DFT results

crystal	symmetry	system	theory	theoretical band gap [eV]	measured
SrFe₂As₂	#139	-	r2SCAN+rVV10	0.0	-
ordered PbHf₀.₁₂₅Ti₀.₈₇₅O₄	#42	-	hybrid DFT (HSE06)	2.6	-
Zr₅In₂N₃	#166	on the lattice of Ti5In2N3	DFT-PBEsol	0.0	-
Ag3InP2O8	C2/m	-1.5% biaxial strain in the (001) plane	DSH	4.4	-
Ba₇Sn₃N₂	#65	-	hybrid DFT (HSE06)	0.0	-
Ba₃Rh₂O₇	#139	-	hybrid DFT (HSE06)	0.0	-
SnW₂O₈	#13	-	hybrid DFT (HSE06)	4.3	-
AgSeF₅	#9	-	DFT (r2SCAN)	4.0	-
SrCuCrS₃	#11	spins up-up-down-down	WC	0.4	-
In2TeSe4	C2/m	-	G0W0 with spin-orbit coupling	1.5	-
ordered CdS₀.₇₅Se₀.₁₂₅Te₀.₁₂₅	#160	-	HSEsol	0.4	-
RbMnP₃O₉	#146	-	hybrid DFT (HSE06)	5.3	-
TlCrOsO₆	#149	-	DFT (r2SCAN)	0.0	-
LaNiRhGe2	P4/nmm	-	hybrid DFT (HSE06)	0.0	-
orthorhombic perovskite CaRuO₃	-	-	hybrid DFT (HSE06)	0.0	band gap 0 eV (a metal, no gap)
GdCrTeO₆	#163	-	hybrid DFT (HSE06)	4.5	-